DFT results

Task: estimate the WC result for rock-salt PbSe.
Answer: computed band gap 0.16 eV
In experiments on it, the band gap is 0.27 eV (cubic, 300 K).

Task: estimate the r²SCAN+D4 result for AsTeI (space group P2_1/m).
Answer: computed band gap 1.03 eV

Q: What does PBE0@PBE give for β-cristobalite-type GeO2 (space group I-42d)?
A: The computed band gap is 6.49 eV.
Measurements on GeO2 (rutile, P42/mnm) find a band gap of 4.68 eV.

Task: estimate the r²SCAN+rVV10 result for NiLiKSe2 (space group I-4m2).
Answer: computed band gap 0.00 eV

Q: What does DFT-PBE give for AlB2-type VB2 (space group P6/mmm) (at 5 GPa)?
A: The computed band gap is 0.00 eV.
Experimentally, VB2 (P6/mmm) at ambient pressure has a band gap of 0 eV (a metal, no gap).

Q: What does DFT-PBEsol give for IrSr2SiC6 (space group P-6m2)?
A: The computed band gap is 0.00 eV.

Task: estimate the MS2 result for AlInN2 (space group P3m1).
Answer: computed band gap 1.03 eV
In the lab, Al0.5In0.5N (alloy, wurtzite, P63mc) shows an optical gap of 2.56 eV (film, sputtered on sapphire, degenerate n-type 10^20-10^21 cm-3, Burstein-Moss shifted).

Q: What does HSE06@PBE give for rock-salt SrS (at 2 GPa)?
A: The computed band gap is 3.41 eV.
Experimentally, SrS (Fm-3m) at ambient pressure has a band gap of 4.1 eV (298 K).